At the r2SCAN+rVV10 level, K2UO4(001) with a Si(100) overlayer shows an ideal work of separation of 0.581 J/m², a smallest cross-interface atomic separation of 1.67 Å and a dipole-induced potential shift at the interface of 2.74 eV.

At the r2SCAN level, BN (boron nitride) (#216) shows an average volume per atom of 6 Å3/atom. As measured, BN (F-43m) has a volume of 5.91 Å³/atom (diffraction).

According to PET-OMat-S (machine-learned potential), C6Nb2TiW3 (#99) has an average volume per atom of 11 Å3/atom.

According to r2SCAN, BaAg6Se4 (I4/mmm) (remark: has imaginary modes) has a maximum imaginary frequency in the phonon spectrum (given as negative) of -25 cm⁻¹.

At the PBEsol level, CuMn3O4 (#69) shows a DOS near EF (about ±0.4 eV) of 0.447 states/eV per atom, a degree of spin polarisation around EF of -39.35 % and a largest local spin magnetic moment μ_spin of 2.908 μB.

At the r2SCAN+rVV10 level, BaCeP2 (#227) shows a density of 4.91 g/cm³ and an energy of cohesion of 4.86 eV/atom.

At the r2SCAN+rVV10 level, Br8In2RbTa (#10) shows a c-axis hole mass mh,c of 0.24 m_0, a mh* along b of 0.58 m_0 and an effective hole mass mh along the reciprocal axis a* of 10 m_0.

At the HSE06 with spin–orbit coupling level, wurtzite cadmium selenide (#186) shows an intrinsic Seebeck coefficient at 900 K of -628 uV/K.

At the r2SCAN level, AgCu2Mg (#59) shows an average volume per atom of 14 Å3/atom.

At the r2SCAN+rVV10 level, SiC(110) [F-43m] with a CuAl2(110) overlayer shows a smallest cross-interface atomic separation of 1.97 Å and a dipole-induced potential shift at the interface of -0.50 eV.

According to HSE06, a F dopant on an O site (F_O) in GaInO6Zn3 (#160) (Wyckoff position 3a (0, 0, 0.57)) has a (1+/0) level relative to the valence band maximum of 2.77 eV and a donor ionization energy (1+/0) of 0.03 eV.

According to HSE06, double perovskite Ba2EuO6Sb has a high-frequency dielectric constant of 3.88, an index of refraction of 1.97, an optical birefringence of 0.000, a below-bandgap Fresnel reflectance of 0.107 and an electronic polarisability of 18.0 Å³ per formula unit.

According to rev-vdW-DF2, AuFeI4 (#82) (with the lattice vectors of AgFeI4) has a computed bandgap of 0.0 eV.

At the r2SCAN level, the (001) surface of SmCuS2 (P21/c) (ending in half a plane of S over Cu) shows a surface energy γ of 0.7 J/m².

According to r2SCAN+rVV10, BaS5Sn2 (#56) has a Ba a-axis RMS displacement at 298 K of 0.117 Å, a root mean square displacement (RMSD) of Ba along the crystallographic b axis at 298 K of 0.115 Å, a root-mean-square displacement of barium along the c axis at 298 K of 0.116 Å, a Sn a-axis RMS displacement at 298 K of 0.089 Å, a root mean square displacement (RMSD) of Sn along the crystallographic b axis at 298 K of 0.099 Å and a root-mean-square displacement of tin along the c axis at 298 K of 0.119 Å.

At the PBEsol level, the (11-20) surface of PdSn (P63/mmc) (4.1 Å film) shows a work function Φ of 4.6 eV.

At the r2SCAN level, Rb5IrO6 (C2/m) shows a computed band gap in the presence of spin-orbit coupling of 0.00 eV.

At the r2SCAN level, AgCuZn4 (#123) shows a g(EF) of 0.19 per eV per atom.

At the r2SCAN level, Mo2Ta (#164) shows a reflectance at 450 nm of 58 %, a reflectance at 550 nm of 56 %, a reflectance at 633 nm of 57 % and a reflectance at 650 nm of 58 %.

According to GW (G₀W₀@PBEsol), Ba2Si3O8 (P21) (+0.75% biaxial strain in the (001) plane) has a computed bandgap of 6.7 eV.

At the r2SCAN level, Pd15Y4Zr (#123) shows an unscreened plasma energy of the conduction electrons of 4.05 eV, an energy of the lowest-lying plasmon of 9.46 eV, a total solar absorptance of an opaque surface of 50 %, a T_lum (film thickness 10 nm) of 15 %, a hyperbolic spectral bandwidth Δ(ħω) of 0.00 eV and an average imaginary part of the interband relative permittivity (800–2500 nm) of 6.1.

According to PET-OMAD-S (machine-learned potential), AuInZr (#186) has a ΔHf of -0.5 eV/atom.

According to r2SCAN, GaMnRhZn (#216) has a Re εr at 633 nm wavelength of 0.62 and an imaginary permittivity ε″ at 633 nm of 12.

At the r2SCAN+U level, SrMnSeO6 (P312) shows a minimum selenium–oxygen bond distance d_min of 1.80 Å, a minimum manganese–oxygen bond distance d_min of 1.90 Å and a minimum strontium–oxygen bond distance d_min of 2.51 Å.